Within r2SCAN meta-GGA, HfZrSiN3 (I4mm) is found to have a volume of 11 Å^3/atom.
Experiment gives LaPd3 (Pm-3m) a volume of 18.85 Å³/atom (diffraction). L12 LaPd3 was studied in PET-OMAD-S (machine-learned potential), where its volume equals 18 Å^3/atom.
Within r2SCAN meta-GGA, K4Re2OCl10 (#139) is found to have a volume of 26 Å^3/atom.
Within DFT (PBEsol), CdMgSe2 (#160) is found to have a volume of 27 Å^3/atom.
Measurements on unstrained YAs (Fm-3m) find a volume of 24.21 Å³/atom (diffraction). B1 YAs (-4.5% biaxial strain in the (001) plane) was studied in DFT (PBE), where its volume equals 23 Å^3/atom.
Measurements on Mg (P63/mmc) find a volume of 23.24 Å³/atom (diffraction). alpha-Mg was studied in DFT (PBE), where its volume equals 23 Å^3/atom.
Within r2SCAN meta-GGA, Th2Fe12Co3Ga2 (#166) is found to have a volume of 14 Å^3/atom.
InGaAlN3 (P3m1) (-0.8% biaxial strain in the (0001) plane) was studied in DFT (PBE), where its volume equals 13 Å^3/atom.
In experiments on CoO (Fm-3m), the volume is 9.65 Å³/atom (diffraction). Within r2SCAN+U+rVV10, zinc-blende CoO (#216) is found to have a volume of 12 Å^3/atom.
NbSiC2 (#115) was studied in PET-OMAD-S (machine-learned potential), where its volume equals 12 Å^3/atom.
Within DFT (PBE), GdUO4 (#141) is found to have a volume of 13 Å^3/atom.
Within r2SCAN meta-GGA, Cs2SrGeO4 (#31) is found to have a volume of 22 Å^3/atom.
Experiment gives unstrained PbTiO3 (P4mm) a volume of 12.63 Å³/atom (diffraction). PbTiO3 (#99) (+2% biaxial strain in the (001) plane) was studied in optB88-vdW, where its volume equals 13 Å^3/atom.
Measurements on MoN (P63mc) find a volume of 10.01 Å³/atom (diffraction). Within DFT (PBEsol), WC-type MoN (P-6m2) is found to have a volume of 10 Å^3/atom.
KGeAs (#160) was studied in r2SCAN meta-GGA, where its volume equals 27 Å^3/atom.
Measurements on unstrained NiB (Cmcm) find a volume of 8.02 Å³/atom (diffraction). Within rev-vdW-DF2, NiB (#63) (+2% biaxial strain in the (001) plane) is found to have a volume of 8 Å^3/atom.
Within DFT (PBE), ScRhSi (#62) is found to have a volume of 16 Å^3/atom.
Tl2MnVBr6 (P21/c) was studied in r2SCAN+U+rVV10, where its volume equals 28 Å^3/atom.
Within MACE-MPA-0 (machine-learned potential), VCr3 (Fm-3m) is found to have a volume of 12 Å^3/atom.
As measured, Nb3Os (Pm-3n) has a volume of 16.93 Å³/atom (diffraction). Within DFT (PBE), A15 Nb3Os (#223) is found to have a volume of 17 Å^3/atom.
Within r2SCAN meta-GGA, KNbWO6 (#8) is found to have a volume of 14 Å^3/atom.
Within r2SCAN meta-GGA, Ta2MnB2 (#127) is found to have a volume of 11 Å^3/atom.
ThTaN3 (#221) was studied in r2SCAN meta-GGA, where its volume equals 13 Å^3/atom.
Cu2ClI (#38) was studied in rev-vdW-DF2, where its volume equals 21 Å^3/atom.